First-principles data

formula  space group  experiment  functional  bulk elastic modulus [GPa]
CsScGeBr6  P312, #149  -  PBEsol  14
VBiO5  C2/c, #15  -  PET-OMAD-S (machine-learned potential)  38
Sr3Ir4Al4  I-43m, #217  -  r2SCAN  104
Y2Ni3RuGe4  P-4m2, #115  -  r2SCAN  142
Mg2Ni4ZnGe3  P-4m2  -  r2SCAN  116
Ga3Al2As4Sb  Cm, #8  -  PET-OMat-S (machine-learned potential)  58
Zn2P2Se6  R-3, #148  -  r²SCAN+rVV10  32
Ni5Cu3  R-3m, #166  -  EAM (force field)  160
AgInSiS4  I-4, #82  -  r2SCAN  38
rhombohedral Y2Ni7  -  -  r2SCAN  150
Ni3InSn2  P6/mmm, #191  -  r2SCAN  125
Nb2Pd3  I4/mmm, #139  -  r2SCAN  195
Ti3TeSe  Cmcm, #63  -  rVV10  50
Ca2Ru3B5  C2, #5  -  r2SCAN  149
La2Hf3NTe2  I4/mmm, #139  -  r2SCAN  83
Ta4AlB10  P6/mmm  -  r2SCAN  275
Y3RhPt2In3  P-62m, #189  -  r2SCAN  108
Rh2Ir  Immm, #71  -  r2SCAN  315
AgCuInGaTe4  I-4, #82  -  r2SCAN  48
Mg2Ag3Au2  C2/m, #12  -  r2SCAN  97
In3Ga2N5  I-4m2, #119  -  PBEsol  153
Zn4BeSi2O8(O2)  P21  -  r2SCAN  112
PrRu4P12  Im-3  bulk modulus = 207 GPa (filled skutterudite)  r²SCAN+D4  179
MgScAlO4  R3m, #160  MgScAlO4 (rhombohedral YbFe2O4-type layered, R-3m): bulk modulus = 143 GPa (300 K, high-pressure synchrotron powder XRD)  r²SCAN+rVV10  183
Y6BiSb2Te3  C2/m, #12  -  r²SCAN+rVV10  65
Cu3SnS4  I-42m  -  r2SCAN  81
YIrIn  P-62m  -  r2SCAN  119
Pa2GaAs  Cmcm  -  r2SCAN  102
BaAg4Te3  Cmcm, #63  -  r²SCAN+rVV10  45
TiNb2Se6  C2/m  -  r²SCAN+rVV10  42
Fe3ZnAl4  P4/mmm, #123  -  r2SCAN  127
Ti6BN3  P2_1/m, #11  -  r2SCAN  211